According to r²SCAN+U shifted to the HSE06 gap, KHg2UCl6 in Fm-3m has a coefficient of direct absorption for 589 nm light of 2.2 per μm and a maximum theoretical PV efficiency for a 0.5-micrometer-thick absorber (direct absorption only) of 15.1 %. According to HSE06 hybrid DFT, Mg₂CdPuO₆ in No. 146 has a calculated smallest direct gap of 2.58 eV. At the rVV10 level, marcasite-type OsAs₂ shows an atomic volume of 18.0 A^3/atom. Experimentally, it has a volume of 16.66 Å³/atom (298 K, diffraction). According to r2SCAN meta-GGA, FeCoB in No. 69 has an EFG V_zz (B) of 0.78 ×10²¹ V/m², a quadrupole asymmetry parameter for boron of 0.24, a B quadrupolar coupling magnitude of 0.765 MHz and a position of the highest-frequency peak in the boron NQR spectrum of 0.386 MHz. According to r²SCAN+rVV10, K₄(CO₃)₂·3H₂O in No. 15 has a constant-volume specific heat (Cv, 298 K) of 0.925 J g⁻¹ K⁻¹. At the r²SCAN+rVV10 shifted to the HSE06 gap level, RbSrIrCl₆ in No. 149 shows an ordinary refractive index at 589 nm of 1.75 and a n_c(589 nm) of 1.74. At the r²SCAN+rVV10 level, Tb(0001) (P6₃/mmc) grown on Zn₂SnO₄(011) (Imma) [spinel (111)], lattice match 2 shows a minimum interfacial distance of 2.14 angstrom and an interfacial dipole energy of -2.92 eV. At the r2SCAN meta-GGA level, Cu₃GaSe₄ in No. 121 shows a formation energy of -0.40 eV per atom.